crystal; space group; system; functional; remark; result; experiment
Rb2CuPu3O12; P-1; -; r2SCAN; -; "hole effective mass at 11° from the normal to the bc plane 2.4 m0; hole effective mass at 18 degrees from the direction perpendicular to the ab plane 12 m0; hole effective mass mh* at 12° from [010] 14 m0"; -
YB4; P4/mbm; -; HSE06 with spin–orbit coupling; -; "intrinsic Saa(300 K) -4 μV K⁻¹; intrinsic Saa(600 K) -8 μV K⁻¹; intrinsic Saa(900 K) -13 μV K⁻¹; Seebeck coefficient Sc of the undoped material at 300 K 8 μV K⁻¹; Seebeck coefficient Sc of the undoped material at 600 K 14 μV K⁻¹; Seebeck coefficient Sc of the undoped material at 900 K 17 μV K⁻¹"; -
Cr2GeC MAX phase; -; -; PBE0; -; formation energy 0.1 eV/atom; -
AgIn3Sb2Te2; P-4m2; -; r2SCAN with spin–orbit coupling; The undoped crystal's own electrons and holes change the coefficient by 10 μV/K or more up to 10¹⁹ per cm³ at 300 K, up to 10¹⁹ at 600 K and up to 10²⁰ at 900 K, and the second set's often at heavier doping and lower temperature too. Those values, of which some even have their sign reversed, hang on the gap, and on giving electrons and holes the same relaxation time. r2SCAN usually makes a gap too narrow. HSE06 gives these bands a gap of 0.27 eV; "intrinsic carrier concentration ni at T = 300 K 4.4e+17 per cm³; intrinsic carrier concentration ni at T = 600 K 2.2e+18 per cm³; intrinsic carrier concentration ni at T = 900 K 6.8e+18 per cm³"; -
Zn2GaPN4; I-4; substitutional Eu impurity at the Zn site (EuZn), 2c site at fractional coordinates (0, 0.5, 0.25), chemical potentials from the compound's predicted decomposition products; r2SCAN with HSE06 band edges; -; formation energy (EF = Eg/2) 2.87 eV; -
FeTiO3; Cc; -; r2SCAN+U; -; "rms vibrational amplitude of Fe in the a direction at 298 K 0.070 Å; root-mean-square displacement of iron atoms along b at 298 K 0.074 Å; Fe c-axis RMS displacement at 298 K 0.075 Å; rms vibrational amplitude of Ti in the a direction at 298 K 0.062 Å; root-mean-square displacement of titanium atoms along b at 298 K 0.065 Å; Ti c-axis RMS displacement at 298 K 0.061 Å"; -
M'-YTaO4; P2/c; Mg on Y's site, in the growth that favours it most; r2SCAN with HSE06 band edges; -; "formation energy in the +3 charge state with the Fermi level at the valence band maximum 0.38 eV; formation energy in the +2 charge state with the Fermi level at the valence band maximum 0.84 eV; formation energy in the 0 charge state with the Fermi level at the valence band maximum 2.38 eV; formation energy in the -1 charge state with the Fermi level at the valence band maximum 3.33 eV"; -
Na3CuO2; Ibam; temperature: 300; r2SCAN; -; κph ∥ c (300 K, BTE, r2SCAN) 3.71 W/m-K; -
Ti13Mn5Cu6O4; R-3m; -; r2SCAN; -; formation energy -0.9 eV/atom; -
LiO(001) surface; Pnma; 12.3 Å thick layer; HSE12s; -; computed direct band gap 4.322 eV; bulk LiO (P63/mmc): optical gap = 3.0 eV (powder, 295 K, UV/Vis diffuse reflectance)
Ti3Mn2Co; P4/mmm; -; r2SCAN; -; "interband ε2 at 3 eV 25; interband ε2 at 5 eV 11"; -
InGa2Al3Sb6; P3m1; -; r2SCAN+SOC; -; computed electronic band gap 0.2 eV; -